Simulation summary

ZnMnAsO₆ (P3̄1c, No. 163)
functional: r2SCAN+U
rms displacement at 298 K (Zn, c): 0.086 Å
rms displacement at 298 K (Zn, perpendicular to c): 0.087 Å
rms displacement at 298 K (Mn, c): 0.072 Å
rms displacement at 298 K (Mn, perpendicular to c): 0.062 Å
rms displacement at 298 K (As, c): 0.067 Å
rms displacement at 298 K (As, perpendicular to c): 0.068 Å

(NH₄)₂Fe₃(P₂O₇)₂·2H₂O (P2₁/c, No. 14)
functional: r2SCAN+U+rVV10
largest spin moment within a sphere: 3.52 μB
mean spin splitting in the top 1 eV of filled states: 0.001 eV
mean spin splitting in the bottom 1 eV of empty states: 0.007 eV
best other order less best altermagnet: 0.0 meV per magnetic atom

Rb2Na4Co2O5 (P42/mnm)
functional: r2SCAN+rVV10
largest atomic moment: 2.21 μB
magnetisation: 0.00 T
lead of parallel spins over the best other order: -110 meV per magnetic atom

La₁₁V₁₂O₃₆ (P1, No. 1)
functional: r2SCAN+U
energy of formation: -3.21 eV per atom

CsCl₂F (P4/mmm, No. 123)
functional: r2SCAN+rVV10
energy of formation: -1.62 eV per atom

AgIn0.35Al0.65Te2 (I-42d), random alloy
functional: r2SCAN+rVV10
volume: 31.3 Å³ per atom

cristobalite-type BAsO4 (I-4), Be on B's site
functional: DD-RSH-CAM
transition level above valence band (0/-1): 2.96 eV
transition level below conduction band (0/-1): 6.58 eV

CsRb₃TeHI (Imm2, No. 44), +3% shear, axes [100] and [010]
functional: DD-PBE0
theoretical band gap: 3.90 eV

C2/c Bi2Se3O10(110) on Fdd2 Sr3As4(010)
functional: r2SCAN+rVV10
work of separation: 0.68 J/m²
shortest distance across: 2.42 Å
interface dipole: 0.49 eV

Bi₃In₅S₁₂ (Ia3̄d, No. 230)
functional: r2SCAN+rVV10
energy above hull: 74 meV/atom
cohesive energy: 3.48 eV/atom
density: 5.41 g/cm³
formation energy with spin-orbit coupling: -0.532 eV/atom

Ti₃Rh₂Si₃ (Cmcm, No. 63)
functional: DFT-r2SCAN
resistivity times mean free path along worst axis: 18.5 ×10⁻¹⁶ Ω m²

SrPd₆SiAs₃ (P6̄m2, No. 187)
functional: DFT-r2SCAN
colour CIELAB (L*): 77
colour CIELAB (a*): 1
colour CIELAB (b*): 6
colour CIELAB (C*): 6

Ba₄ZrN₄ (P1̄, No. 2)
functional: DFT-HSE06
theoretical band gap: 1.84 eV

β-gallium(III) oxide (C2/m, No. 12), +1% [010] uniaxial strain
functional: PET-MAD-S 1.6 (machine-learned potential)
volume: 10.6 Å³ per atom
experiment: unstrained Ga2O3 (C2/m): volume = 10.44 Å³/atom (273 K, diffraction)

Pd₅Au₆Zn (Cmmm, No. 65)
functional: DFT-r2SCAN
reflectance (450 nm): 52 %
reflectance (550 nm): 56 %
reflectance (633 nm): 61 %
reflectance (650 nm): 62 %

ordered Cu₂HgSi₀.₅Ge₀.₅S₄ (Pm, No. 6)
functional: HISS
theoretical smallest direct gap: 2.060 eV
hole mass (harmonic mean over directions): 0.571 m_e

B2 RhIn
functional: PET-OMAD-S (machine-learned potential)
volume: 16.2 Å³ per atom
experiment: volume = 16.32 Å³/atom (diffraction)

niobium monosulfide (NbS) (P6̄m2, No. 187), biaxially strained by +2% in the (101̄0) plane
functional: SevenNet-0 (machine-learned potential)
energy relative to the unstrained cell: 12.98 meV/atom
mean in-plane stress, positive in tension: 6.406 GPa

TaNiCo₄ (F4̄3m, No. 216)
functional: DFT-PBEsol
remark: without LO-TO splitting
top optical phonon: 426 cm⁻¹

(011) Y₂Ni₂Al surface (Immm, No. 71), nonmagnetic calculation
functional: DFT-r2SCAN
work function: 2.90 eV

Sr₂CaTi₃O₉ (Pm, No. 6)
functional: DFT-r2SCAN
electrons per atom (filled shells, Ti 3d): 2.0
band centre from the valence band top (filled shells, Ti 3d): -3.19 eV
electrons per atom (filled shells, O 2p): 5.1
band centre from the valence band top (filled shells, O 2p): -2.14 eV

La2RhSn3 (Cm)
functional: DFT-r2SCAN
plasma frequency: 2.53 eV
rms Fermi velocity: 2.90 ×10⁵ m/s
resistivity times mean free path: 24.8 ×10⁻¹⁶ Ω m²
lowest plasma frequency: 2.23 eV
highest plasma frequency: 2.81 eV
resistivity times mean free path along best axis: 21.4 ×10⁻¹⁶ Ω m²

Fr₂CsScF₆ (I4/m, No. 87)
functional: DFT-r2SCAN
highest zone-centre vibration of the computed cell: 494.2 cm⁻¹

RbAu3S2 (C2/m)
functional: DFT-r2SCAN
volume: 28.1 Å³ per atom